Task: estimate the r2SCAN + SOC result for BaAu2P4 [Fddd] (remark: The undoped crystal's own electrons and holes change the coefficient by 10 μV/K or more up to 10¹⁸ per cm³ at 600 K and up to 10¹⁹ at 900 K, and the second set's often at heavier doping and lower temperature too. Those values hang on the gap, and on giving electrons and holes the same relaxation time. r2SCAN usually makes a gap too narrow. HSE06 gives these bands a gap of 0.74 eV).
Answer: σ_cc/τ at zero doping and T = 300 K 0.00011 ×10¹⁸ per Ω m s, σ_cc/τ at zero doping and T = 600 K 0.031 ×10¹⁸ per Ω m s and σ_cc/τ at zero doping and T = 900 K 0.23 ×10¹⁸ per Ω m s

Task: estimate the r2SCAN + SOC result for electrons as charge carriers in Ag2PdP2O7 [C2/c].
Answer: Seebeck coefficient at 300 K and a carrier concentration of 1e+18 cm⁻³ -652 uV/K, Seebeck coefficient at 300 K and a carrier concentration of 1e+19 cm⁻³ -454 uV/K, Seebeck coefficient at 300 K and a carrier concentration of 1e+20 cm⁻³ -258 uV/K and Seebeck coefficient at 300 K and a carrier concentration of 1e+21 cm⁻³ -86 uV/K

Q: What does r²SCAN give for tungsten iron boride (WFeB) [P-62m]?
A: The shortest Fe–B bond length is 2.14 Å and the shortest W–B bond length is 2.37 Å.

Task: estimate the HSE result for C22H30O6S2 [P-1].
Answer: calculated electronic band gap 2.7 eV

Task: estimate the r²SCAN result for ScCoNiIn intermetallic [F-43m].
Answer: color coordinate L* 77, a* -4, b* value 10 and CIELAB chroma 11

Task: estimate the r²SCAN result for a neutral Va_{P} center (site 3 of 3) in Al2B2P3Sb [R3m] (32-atom host supercell, chemical potentials taken from the elemental phases).
Answer: defect formation enthalpy ΔH_f 2.7 eV

Q: What does r2SCAN shifted to the HSE06 gap give for CsGa3(SeO3)2F6 [P63mc]?
A: The direct absorption onset at α = 1 μm⁻¹ is 7.04 eV, the calculated absorption onset relative to the band gap is 0.07 eV, the direct absorption onset at α = 10 μm⁻¹ is 7.09 eV, the absorption coefficient at 589 nm from direct transitions is 0.00 per μm and the η_max of an ideal 0.5 μm thick solar cell (direct transitions only) is 0.0 %.

Task: estimate the HSE result for the Cd 3d5/2 core level of wurtzite CdS [P63mc].
Answer: core-level binding energy referenced to the VBM 401.38 eV

Task: estimate the GGA-PBEsol result for scandium antimonide (Sc3Sb) [Pm-3n].
Answer: bulk elastic modulus 70 GPa

Q: What does HSE give for LiSeAsS [Pm]?
A: The strong-absorption onset (α = 10 μm⁻¹) is 0.652 eV, the refractive index at 589 nm is 2.389, the refractive index at 193 nm is 2.083 and the imaginary refractive index (193 nm) is 1.842.

Q: What does HSE give for PdNi2Al intermetallic [P4/mmm] (under uniaxial strain of -1.5% in the [001] direction)?
A: The V/N is 13 Å3/atom.

Q: What does r²SCAN give for a P_{Ge} center (site 2 of 6) in PbSi5Ge6 [P3m1] (1 out of 18)?
A: The average DOS within approximately ±0.4 eV of the Fermi level is 0.181 states/eV per atom.

Task: estimate the r²SCAN result for arsenopyrite-type RhSb2.
Answer: Pugh's ductility index (B/G) 1.67, v_l 4.87 km/s, transverse wave speed c_T 2.81 km/s, average sound velocity 3.12 km/s, θ_D 331 K and minimum lattice thermal conductivity 0.74 W/mK

Task: estimate the r2SCAN+rVV10 result for CaBi3 intermetallic [Cmcm].
Answer: Im ε_inter at ħω = 3 eV 9.0 and Im ε_inter at ħω = 5 eV 4.3

Q: What does r²SCAN give for Cu2Au8Zn3 [Cmmm]?
A: The number of electrons in occupied 3d states per Cu atom is 9.8, the barycentre of the filled part of the Cu 3d band referenced to the Fermi energy is -2.54 eV, the number of electrons in occupied 5d states per Au atom is 9.8, the barycentre of the filled part of the Au 5d band referenced to the Fermi energy is -4.63 eV, the number of electrons in occupied 3d states per Zn atom is 10 and the barycentre of the filled part of the Zn 3d band referenced to the Fermi energy is -7.79 eV.

Task: estimate the r2SCAN + SOC result for rubidium gold antimonide (Rb3Au3Sb2) [R-3m] (remark: The undoped crystal's own electrons and holes change the coefficient by 10 μV/K or more up to 10¹⁸ per cm³ at 900 K, and the second set's often at heavier doping and lower temperature too. Those values hang on the gap, and on giving electrons and holes the same relaxation time. r2SCAN usually makes a gap too narrow. HSE06 gives these bands a gap of 1.46 eV).
Answer: thermopower S (undoped, a direction, 900 K) -475 uV/K and c-axis Seebeck coefficient α_c (undoped, T = 900 K) 312 uV/K

Q: What does r2SCAN+rVV10 give for Rb2SeS3 [C2/c]?
A: The conduction-band effective mass at 3° from [101] is 0.37 mₑ, the electron effective mass along [010] is 4.6 mₑ and the effective mass of electrons in the [10−1] direction is 24 mₑ.

Task: estimate the r2SCAN+U result for strontium vanadium oxide (SrV3O7) [Pnma] (T = 600 K).
Answer: cutoff frequency for 50% of the phonon heat transport 79 cm⁻¹ and cutoff frequency for 90% of the phonon heat transport 561 cm⁻¹

Q: What does r²SCAN give for Cd5HgSe3Te3 [P3m1]?
A: The lowest zone-center optical phonon frequency (negative if imaginary) is 16.58 cm⁻¹, the lattice thermal conductivity at 300 K, averaged over x, y and z is 1.719 W/mK and the κ_l,avg (300 K, no isotope scattering) is 1.732 W/mK.

Task: estimate the r²SCAN result for hafnium palladium arsenide (HfPdAs) [P-62m].
Answer: density of states at the Fermi energy including spin-orbit interaction 0.55 per eV per atom

Q: What does r2SCAN+rVV10 and r2SCAN give for GeAsS [Pnna]?
A: The Fröhlich α (electrons) is 0.474, the stabilisation energy of the electron polaron is 12 meV, the polaron mass for electrons is 0.50 mₑ, the Fröhlich polaron coupling constant for holes is 0.578, the hole polaron binding energy is 14 meV and the effective mass of the hole polaron is 0.81 mₑ.

Q: What does r²SCAN give for the (10-2) facet of strontium zinc nitride (Sr6Zn2N) [P21/c] (outermost layer Sr, subsurface Sr and Zn)?
A: The surface energy σ is 0.5 J m-2.

Q: What does r²SCAN give for yttrium aluminum oxide (Y3AlO) [Pm-3m]?
A: The a is 4.720 Å, the D_calc is 4.892 g/cm^3 and the average nearest-neighbour interatomic distance is 2.555 Å.

Q: What does r²SCAN give for magnesium cadmium sulfide (Mg4CdS5) [I-4m2] (T = 600 K)?
A: The median heat-carrier MFP is 16 nm, the median speed of heat-carrying phonons is 2.7 km/s and the median lifetime of the phonons responsible for heat conduction is 6.3 ps.

Task: estimate the r2SCAN with hybrid band edges result for a-Ho0.7Ti0.3O1.2N0.3/GaN (remark: a learned potential made the glass; this method failed a lab check: barrier for electrons; 4f levels left out).
Answer: electron barrier height 0.965 eV

Q: What does r2SCAN+rVV10 shifted to the HSE06 gap give for cesium lead cadmium bromide (Cs3PbCd2Br9) [P-3m1]?
A: The ordinary index n_o at 589 nm (E ⊥ c) is 2.05 and the c-axis refractive index at 589 nm is 2.06.

Task: estimate the r²SCAN result for Ce3Ni2Sn7 intermetallic [Cmmm].
Answer: V/N 24 Å3/atom
Experimentally, Ce3Ni2Sn7 (Cmmm) has a volume of 23.71 Å³/atom (diffraction).

Q: What does GGA-PBEsol give for chromium cobalt silicide (CrCoSi) [P63/mmc]?
A: The magnetization M is 0.6 μB per atom.

Task: estimate the r²SCAN result for rock-salt NbC (remark: doubtful).
Answer: ρ(300 K) 24 μΩ cm
In experiments on it, the resistivity is 35 μΩ cm (cubic (A1)).

Q: What does r²SCAN give for a (110)-oriented orthorhombic Sr2ScGaO5 surface (outermost layer a half layer of Sc, subsurface SrO, from the bulk band edges)?
A: The valence band maximum below the vacuum level is 3.7 eV.

Task: estimate the HSE result for barium strontium aluminum antimonide (Ba2SrAl2Sb4) [C2/m].
Answer: calculated minimum direct band gap 0.31 eV, calculated E_g^SOC 0.22 eV and calculated SOC-corrected minimum direct gap 0.26 eV

Task: estimate the r²SCAN result for a neutral Va_{S} center in CdAl4As4S [R3m] (S-rich growth conditions).
Answer: E_f (unrelaxed) 3.98 eV and net magnetic moment change Δμ 0.0 μB